Ca5Ga2Mg (No. 140) | r2SCAN | energy above hull (E_hull) 37 meV atom⁻¹ | E_coh 2.53 eV per atom | DOS at the Fermi level 0.97 per eV per atom | unenhanced Sommerfeld coefficient γ 18.24 mJ/(mol K²) | calculated density 2.38 g/cm³
AgCuSc2 (No. 123) | r2SCAN | energy above hull (E_hull) 27 meV atom⁻¹ | E_coh 3.95 eV per atom | DOS at the Fermi level 0.66 per eV per atom | unenhanced Sommerfeld coefficient γ 6.24 mJ/(mol K²) | calculated density 5.86 g/cm³
Y2MgPd3Ge4 (P-4m2) | r2SCAN | energy above hull (E_hull) 40 meV atom⁻¹ | E_coh 4.54 eV per atom | DOS at the Fermi level 0.32 per eV per atom | unenhanced Sommerfeld coefficient γ 7.6 mJ/(mol K²) | calculated density 7.21 g/cm³
Ca2Ir3CuSn4 (P-4m2) | r2SCAN | energy above hull (E_hull) 87 meV atom⁻¹ | E_coh 4.68 eV per atom | DOS at the Fermi level 0.56 per eV per atom | unenhanced Sommerfeld coefficient γ 13.1 mJ/(mol K²) | calculated density 9.23 g/cm³ | energy of formation including the spin-orbit interaction -0.417 eV per atom
BCuRh (No. 43) | r2SCAN | energy above hull (E_hull) 55 meV atom⁻¹ | E_coh 5.41 eV per atom | DOS at the Fermi level 0.23 per eV per atom | unenhanced Sommerfeld coefficient γ 1.62 mJ/(mol K²) | calculated density 8.66 g/cm³
Sb3Zr5 (No. 193) | r2SCAN | energy above hull (E_hull) 21 meV atom⁻¹ | E_coh 5.28 eV per atom | DOS at the Fermi level 0.69 per eV per atom | unenhanced Sommerfeld coefficient γ 13.12 mJ/(mol K²) | calculated density 7.55 g/cm³ | energy of formation including the spin-orbit interaction -0.770 eV per atom; vs lab value: Sommerfeld coefficient 24.08 mJ/(mol K²) (down to 0.4 K, from the heat capacity, on a polycrystal)
Co2Ni5Rh4 (No. 12) | r2SCAN | energy above hull (E_hull) 38 meV atom⁻¹ | E_coh 4.93 eV per atom | DOS at the Fermi level 0.84 per eV per atom | unenhanced Sommerfeld coefficient γ 21.8 mJ/(mol K²) | calculated density 10.35 g/cm³
AlSiZr2 (No. 59) | r2SCAN | energy above hull (E_hull) 27 meV atom⁻¹ | E_coh 5.69 eV per atom | DOS at the Fermi level 0.48 per eV per atom | unenhanced Sommerfeld coefficient γ 4.48 mJ/(mol K²) | calculated density 5.25 g/cm³
CRh6Sc2 (No. 225) | r2SCAN | energy above hull (E_hull) 0.0 meV atom⁻¹ | E_coh 6.06 eV per atom | DOS at the Fermi level 0.56 per eV per atom | unenhanced Sommerfeld coefficient γ 11.97 mJ/(mol K²) | calculated density 9.56 g/cm³
Pd2Se4V (No. 12) | r2SCAN | energy above hull (E_hull) 94 meV atom⁻¹ | E_coh 3.79 eV per atom | DOS at the Fermi level 0.52 per eV per atom | unenhanced Sommerfeld coefficient γ 8.54 mJ/(mol K²) | calculated density 7.08 g/cm³
AsGe3La2Pd4 (No. 99) | r2SCAN | energy above hull (E_hull) 41 meV atom⁻¹ | E_coh 4.80 eV per atom | DOS at the Fermi level 0.44 per eV per atom | unenhanced Sommerfeld coefficient γ 10.4 mJ/(mol K²) | calculated density 8.49 g/cm³
As3In4Te (No. 121) | r²SCAN+rVV10 | energy above hull (E_hull) 109 meV atom⁻¹ | E_coh 3.06 eV per atom | DOS at the Fermi level 0.30 per eV per atom | unenhanced Sommerfeld coefficient γ 5.68 mJ/(mol K²) | calculated density 5.43 g/cm³ | energy of formation including the spin-orbit interaction -0.270 eV per atom
La8Co3Ni2 (C2/m) | r2SCAN | energy above hull (E_hull) 121 meV atom⁻¹ | E_coh 4.24 eV per atom | DOS at the Fermi level 0.82 per eV per atom | unenhanced Sommerfeld coefficient γ 25.1 mJ/(mol K²) | calculated density 6.28 g/cm³
V8Ga4CN3 (P-3m1) | r2SCAN | energy above hull (E_hull) 8 meV atom⁻¹ | E_coh 5.21 eV per atom | DOS at the Fermi level 0.68 per eV per atom | unenhanced Sommerfeld coefficient γ 25.6 mJ/(mol K²) | calculated density 6.61 g/cm³
Ag2Ga5Zn5 (No. 12) | r2SCAN | energy above hull (E_hull) 123 meV atom⁻¹ | E_coh 2.18 eV per atom | DOS at the Fermi level 0.28 per eV per atom | unenhanced Sommerfeld coefficient γ 7.9 mJ/(mol K²) | calculated density 7.41 g/cm³
La3RuCu (P-1) | r2SCAN | energy above hull (E_hull) 64 meV atom⁻¹ | E_coh 4.60 eV per atom | DOS at the Fermi level 0.69 per eV per atom | unenhanced Sommerfeld coefficient γ 8.20 mJ/(mol K²) | calculated density 7.01 g/cm³